DFT results

MgTiPtZn intermetallic (F-43m) by r2SCAN meta-GGA -> mean Bader basin volume (Mg) 5.2 Å³, mean Bader basin volume (Ti) 10.5 Å³, mean Bader basin volume (Pt) 28.9 Å³, mean Bader basin volume (Zn) 17.4 Å³
RbSr5Cr8P8 (rubidium strontium chromium phosphide) (Cm) by r2SCAN+rVV10 -> formation energy -0.75 eV/atom
Ba4GaO (barium gallium oxide) (P21/m) by r2SCAN meta-GGA -> states at the Fermi level per eV per atom of its element (Ba 5d) 0.44, states at the Fermi level per eV per atom of its element (Ga 4s) 0.019, states at the Fermi level per eV per atom of its element (Ga 4p) 1.05, states at the Fermi level per eV per atom of its element (O 2p) 0.028
AlAsS4 (I-4) by r2SCAN+rVV10 -> mean Bader basin volume (Al) 5.3 Å³, mean Bader basin volume (As) 14.1 Å³, mean Bader basin volume (S) 30.2 Å³
NaBeAs (sodium beryllium arsenide) (P63/mmc), at 600 kelvin by r2SCAN meta-GGA -> frequency below which heat is carried (50%) 99 cm-1, frequency below which heat is carried (90%) 233 cm-1
GdAgS2 (gadolinium silver sulfide) (I41md) by LDA+U -> electron effective mass 0.22 m_e
SrNbO2N (Ima2) by r2SCAN meta-GGA -> hole mass (along c) 0.53 m_e, hole mass (along b) 4.8 m_e, hole mass (along a) 19 m_e
BaHfN2 (barium hafnium nitride) (P4/nmm) by DFT (PBEsol) -> formation energy -1.44 eV/atom
Cu2ZnSnSeTe3 (Cm) by HSE06 hybrid DFT (remark: without LO-TO splitting) -> highest zone-center phonon 213 cm-1
Yb2Eu2Bi2O (I4/mmm), 1 + 1 superlattice by r2SCAN meta-GGA (remark: 4f moments left out) -> density of states within about 0.4 eV of the Fermi level 1.499 states/eV per atom, spin polarisation near the Fermi level 99.05 %, largest spin moment on one atom 6.564 μB
Sc2Fe2CP2 (C2/m) by r2SCAN meta-GGA -> resistivity times mean free path along worst axis 29.6 ×10⁻¹⁶ Ω m²
SnGeSeTe (P21/m), +1% uniaxial strain parallel to [010] by optB88-vdW -> volume 29.1 Å³/atom
In5Al3P4Sb4 (R3m), biaxially strained by -0.8% in the (0001) plane by PET-OMat-S+D3(BJ) (machine-learned potential) -> energy relative to the unstrained cell 1.144 meV/atom, mean in-plane stress, positive in tension -0.832 GPa
Rh6Ga5Si (Immm) by r2SCAN meta-GGA -> mean Bader charge (Rh) -0.68 e, mean Bader charge (Ga) 0.66 e, mean Bader charge (Si) 0.79 e
La2MnIn8 (P4/mmm) by r2SCAN meta-GGA (remark: metallic, and in good metals electrons carry most of the heat) -> bulk over shear modulus 1.71, longitudinal sound speed 3.63 km/s, transverse sound speed 2.08 km/s, mean sound speed 2.31 km/s, Debye temperature 232 K, minimum lattice thermal conductivity 0.49 W/(m K)
V8BC13H13Se16 (P3) by r2SCAN meta-GGA -> density 4.22 g/cm³, energy above competing phases 60 meV/atom, cohesive energy 4.62 eV/atom, states at Fermi level 0.25 per eV per atom
Sr2TaO3N (Immm) by r2SCAN meta-GGA -> bulk modulus 148 GPa
Mg2CdTe3 (magnesium cadmium telluride) (I-4m2) by r2SCAN+rVV10 -> density 4.45 g/cm³, energy above competing phases 2 meV/atom, cohesive energy 2.94 eV/atom
BaB4S7 (Pmn21) by r2SCAN meta-GGA -> mean phonon frequency (Ba) 83 cm-1, mean phonon frequency (B) 581 cm-1, mean phonon frequency (S) 303 cm-1
NiPdPtAl intermetallic (Pmmm) by r2SCAN meta-GGA -> quadrupole coupling size (Pd) 110 MHz, highest NQR line (Pd) 31.2 MHz, field gradient Vzz (Al) 0.43 ×10²¹ V/m², quadrupole coupling size (Al) 1.53 MHz, highest NQR line (Al) 0.453 MHz
MgBeS2 (magnesium beryllium sulfide) (P41212) by r2SCAN meta-GGA -> electronic permittivity by r2SCAN 4.23
alpha-tin (Fd-3m), biaxially strained by +1% in the (111) plane by GFN1-xTB (tight binding) -> volume 34.8 Å³/atom [measured: unstrained Sn (Fd-3m): volume 34.19 Å³/atom (diffraction)]
PtSeTe on Mo0.5W0.5S2 by r2SCAN+rVV10 -> binding energy 15.97 meV/Å², spacing 3.617 Å, interface dipole -0.105 eV
ZnMn2Cl6 (zinc manganese chloride) (C2/c) by r2SCAN+U+rVV10 shifted to the HSE06 gap -> onset of direct absorption at 1 per μm 5.18 eV, calculated onset above band gap 0.25 eV, onset of direct absorption at 10 per μm 5.89 eV, direct absorption at 589 nm 0.00 per μm, efficiency of an ideal solar cell 0.5 μm thick by direct absorption 0.0 %
Rh6Ga5Al intermetallic (Immm) by r2SCAN meta-GGA -> elastic constant (C44) 90.4 GPa, elastic constant (C55) 53.2 GPa, elastic constant (C66) 91.8 GPa
La3Cu2Sn4 intermetallic (C2/m) by r2SCAN meta-GGA -> elastic constant (C46) 1.4 GPa
ErCu3O2(SeO3)2Cl (Pmmn) by r2SCAN meta-GGA -> mean on site force constant (Er) 172 N/m, mean on site force constant (Cu) 216 N/m, mean on site force constant (Se) 529 N/m, mean on site force constant (Cl) 22 N/m, mean on site force constant (O) 237 N/m
glassy (In2O3)0.628(Ga2O3)0.142(SiO2)0.23 by r2SCAN with HSE06's shift (remark: a learned potential made the glass) -> refractive index at 633 nm 2.006
Li2Ca5F12 (C2/m) by r2SCAN shifted to the HSE06 gap -> onset of direct absorption at 1 per μm 8.78 eV, calculated onset above band gap 0.14 eV, onset of direct absorption at 10 per μm 9.88 eV, direct absorption at 589 nm 0.00 per μm, efficiency of an ideal solar cell 0.5 μm thick by direct absorption 0.0 %
Na2UO4 (P4/mmm) by HSE06 hybrid DFT -> calculated band gap 3.82 eV
InBi (P4/nmm) by optB88-vdW -> calculated band gap 0.00 eV
Be2PN3 (Cmc21) by r2SCAN meta-GGA (remark: signs depend on the cell's orientation) -> second-harmonic coefficient (d31) -2.01 pm/V, second-harmonic coefficient (d32) -1.62 pm/V, second-harmonic coefficient (d33) 1.29 pm/V